r2SCAN+rVV10 gives BS (R-3m) a density of 2.58 g/cm³, an energy above competing phases of 10 meV/atom and a cohesive energy of 5.17 eV/atom.

DFT-r2SCAN gives defect chalcopyrite ZnGa2Te4 a net magnetic moment of 0.00 μB/atom.

DFT-HSE06 gives SnGeTe2 (R3m, No. 160) a computed band gap of 0.39 eV.

DFT-r2SCAN predicts that RbNaPb2Te3 (R3m, No. 160) has an electronic permittivity of 9.32, a lowest optical vibration at Γ of 27 cm⁻¹ and a highest vibration at Γ, with the longitudinal shift of 240 cm⁻¹.

DFT (LDA) gives rock-salt NaBr (Fm-3m) a volume of 24.4 Å³/atom. When NaBr (Fm-3m) is measured, the volume is 26.64 Å³/atom (diffraction).

r2SCAN, from the optical spectrum gives Lu3Pd2CuAl3 (P-62m) a plasma energy of the free electrons of 4.40 eV.

DFT-PBEsol gives hcp Re (P63/mmc) (at 5 GPa) a volume of 14.4 Å³/atom. Experiment gives Re (P63/mmc) at ambient pressure a volume of 14.71 Å³/atom (diffraction).

DFT (LDA) gives rock-salt CaS (at a pressure of 2 GPa) a volume of 21.3 Å³/atom. Experimentally, CaS (Fm-3m) at ambient pressure has a volume of 23.03 Å³/atom (diffraction).

DFT-r2SCAN gives LuMn4P2 (P4_2/mnm, No. 136) a computed band gap of 0.00 eV.

PBE+D3(BJ) gives Mo3VS7Se (Cm, No. 8) (+1.12% shear deformation between [001] and [010]) an energy relative to the unstrained cell of 0.543 meV/atom and a shear stress of 0.901 GPa.

DFT-PBEsol predicts that Ta2NbCN2 (P3m1, No. 156) has a lowest optical phonon at the zone centre (negative if imaginary) of 119.0 cm⁻¹, a resistivity from phonons at 300 K (in the basal plane) of 13.37 μΩ cm, a resistivity from phonons at 300 K (along c) of 109.3 μΩ cm, an electron-phonon coupling constant λ of 0.269 and an electrons' mean free path at 300 K of 7.431 nm.

MACE-MPA-0 (machine-learned potential) predicts that In2AlAs3 (I-4m2) (-3% uniaxial strain along [110]) has an energy relative to the unstrained cell of 2.721 meV/atom and a uniaxial stress, positive in tension of -0.987 GPa.

DFT-r2SCAN gives CaAl2O4 (P21/m) a density of 3.48 g/cm³, an energy above competing phases of 12 meV/atom and a cohesive energy of 6.26 eV/atom. Experimentally, CaAl2O4 (monoclinic, P21/c) has a density of 2982 kg/m³.

DFT-r2SCAN predicts that RbPd2HgTl (I-4m2, No. 119) has a net magnetic moment of 0.00 μB/atom.

rev-vdW-DF2 predicts that a sheet of FeCoP2S6 (C2) (2 layers) has a cleavage energy of 0.33 J/m2.

DFT-PBEsol predicts that Ca2ZnP2 (Cmc2_1, No. 36) has a volume of 21.3 Å³/atom.